Q: What does r²SCAN+rVV10 give for RbZnInAs2 (space group C2/m)?
A: The average volume per atom is 28.6 A^3/atom.

Task: estimate the r2SCAN meta-GGA result for MnFe2 (space group I4/mmm).
Answer: PDOS(E_F) of manganese 3d orbitals per eV per atom of Mn 0.30 and PDOS(E_F) of iron 3d orbitals per eV per atom of Fe 0.58

Q: What does r²SCAN+U give for Mn5Fe4O12 (space group P-1)?
A: The effective density of states in the valence band at 300 K is 2.5e+20 cm⁻³, the ΔE to next VB (same spin) is 0.01 eV and the energy separation between the spin-up and spin-down valence-band maxima is 0.85 eV.

Task: estimate the HSE06, with r²SCAN's spin-orbit correction result for Pd2P3S (space group Pbcn).
Answer: calculated energy gap of the photodiode's absorbing layer 1.38 eV

Q: What does r2SCAN meta-GGA give for ZnGeAsP (space group I2_12_12_1)?
A: The temperature coefficient of the conduction band edge at 300 K (fixed lattice) is -0.21 meV/K, the zero-point shift ΔE_CBM excluding lattice expansion is -32 meV and the fixed-lattice ΔE_CBM(300 K) is -74 meV.

Task: estimate the r2SCAN meta-GGA result for RhCu5Zn6 (space group Cmmm).
Answer: PDOS(E_F) of rhodium 4d orbitals per eV per atom of Rh 0.68, PDOS(E_F) of copper 3d orbitals per eV per atom of Cu 0.093 and PDOS(E_F) of zinc 3d orbitals per eV per atom of Zn 0.008

When unstrained LiH4PCO3 (P21/c) is measured, the volume is 9.95 Å³/atom (85 K, diffraction).
Task: estimate the rVV10 result for LiH4PCO3 (space group P21/c) (-2.4% uniaxial strain along [010]).
Answer: average volume per atom 9.8 A^3/atom

Q: What does r2SCAN meta-GGA give for K2BiF5 (space group Pnma)?
A: The EFG V_zz (K) is 1.39 ×10²¹ V/m², the K-site field-gradient asymmetry parameter is 0.81, the absolute value of the nuclear quadrupole coupling constant of potassium is 2.02 MHz, the highest pure quadrupole resonance frequency of potassium is 1.12 MHz, the EFG V_zz (Bi) is -10.4 ×10²¹ V/m² and the Bi-site field-gradient asymmetry parameter is 0.77.

Q: What does r2SCAN meta-GGA give for Ca2MgZn3Al4 (space group P-4m2)?
A: The L* (CIELAB colour) is 81, the CIELAB a* is 1, the yellowness (b*) is 0.00 and the metric chroma C*_ab is 1.

Q: What does a dielectric-dependent hybrid with spin–orbit coupling give for CaHf0.5Ti0.5O3/YAl0.5Lu0.5O3 on SrTiO3(001)?
A: The VBM of the first layer relative to the second layer is -0.429 eV, the calculated band gap of the first layer is 4.915 eV and the calculated band gap of the second layer is 7.161 eV.

Q: What does r2SCAN meta-GGA give for La3MgPd2 (space group P4/mmm)?
A: The EFG V_zz (Mg) is 0.13 ×10²¹ V/m², the Mg-site field-gradient asymmetry parameter is 0.00, the absolute value of the nuclear quadrupole coupling constant of magnesium is 0.626 MHz, the highest pure quadrupole resonance frequency of magnesium is 0.188 MHz, the EFG V_zz (Pd) is -0.92 ×10²¹ V/m² and the Pd-site field-gradient asymmetry parameter is 0.00.

Task: estimate the r²SCAN+rVV10 result for CoTaTe2 (space group P2_1/c).
Answer: energy barrier for interlayer sliding 4.23 meV/Å² and sliding barrier ΔE_slide (larger value if there are two inequivalent gaps) 4.23 meV/Å²

Q: What does r2SCAN meta-GGA give for Ag6F5 (space group C2/m)?
A: The mean Bader charge on silver atoms is 0.61 e and the mean Bader charge on fluorine atoms is -0.74 e.

Q: What does r2SCAN meta-GGA give for Ba4Ca5 (space group I4/mmm)?
A: The Fermi-level density of states is 1.21 per eV per atom.

Task: estimate the r²SCAN+rVV10 result for BaCoGa (space group P4/nmm).
Answer: Co–Ga nearest-neighbor distance 2.39 Å and Ba–Co nearest-neighbor distance 3.38 Å

Q: What does r2SCAN meta-GGA give for Ba2AuIn (space group P4/mmm)?
A: The absolute value of the nuclear quadrupole coupling constant of indium is 246 MHz and the highest pure quadrupole resonance frequency of indium is 41.0 MHz.

Q: What does r²SCAN+rVV10 give for Ba2MnTe3 (space group Cmcm)?
A: The 5p orbital population per Ba atom (occupied states) is 6.0, the band center ε_5p − E_VBM of occupied Ba states is -12.79 eV, the 3d orbital population per Mn atom (occupied states) is 5.4, the band center ε_3d − E_VBM of occupied Mn states is -2.77 eV, the 5s orbital population per Te atom (occupied states) is 1.9 and the band center ε_5s − E_VBM of occupied Te states is -9.81 eV.

Task: estimate the r²SCAN, against HSE06's band edges result for a Si-on-P substitution (Si_P) in Mg2SnGeP4 (space group I-4).
Answer: donor level below the CBM 1.95 eV, deepest defect level measured from the nearest band edge 1.03 eV, energy of the defect's acceptor level (E_VBM = 0) 1.03 eV, classical capture barrier 1.08 eV and acceptor-related photoluminescence band maximum ħω_max 1.01 eV

Q: What does HSE06 hybrid DFT give for B on Si's site next to C on Si's site in α-quartz SiO2 (space group P3221)?
A: The E(0/−) - E_VBM is 3.05 eV and the E_CBM - E(0/−) is 4.73 eV.

Q: What does DFT (PBEsol) give for PtGe2 (space group Fm-3m) (same cell size and shape as PtSn2) (remark: without LO-TO splitting)?
A: The maximum zone-center phonon frequency (no LO-TO splitting) is 83 cm⁻¹.

Q: What does PBEsol+DMFT at 600 K with a fixed double counting, paramagnetic give for Co3Cu3H2 (space group P-3m1) (double counting: fixed, bands: pbesol, kelvin: 600)?
A: The DMFT-calculated electronic gap of the paramagnet is 0.0 eV, the DMFT mass enhancement is 2.12, the γ per formula unit (DMFT) is 66.2 mJ/(mol K²), the largest PM-state long-lived site magnetic moment along one axis calculated with DMFT is 0.77 μ_B and the max. local √⟨m_z²⟩ (DMFT) is 1.56 μ_B.

Task: estimate the DFT (PBEsol) result for YRu2GeC (space group Cmcm).
Answer: G-modulus 71 GPa and modulus of elasticity 189 GPa

Task: estimate the r²SCAN+rVV10 result for Sr6Bi2PSe (space group P21/c).
Answer: formation energy -1.32 eV/atom

Task: estimate the PBE0 result for a C-on-Al substitution next to a Ge-on-Al substitution (C_Al–Ge_Al) in α-Al2O3 (remark: C_Al–Ge_Al(-6) has rearranged away from the named sites; some electrons of C_Al–Ge_Al(-6) may be the host's own; C_Al–Ge_Al(-6) may not be converged; the host may rearrange around C_Al(-3); some electrons of Ge_Al(-3) may be the host's own).
Answer: pairing energy ((C_Al–Ge_Al)′′′′′′ formed from C_Al′′′ + Ge_Al′′′, positive means attraction) 1.72 eV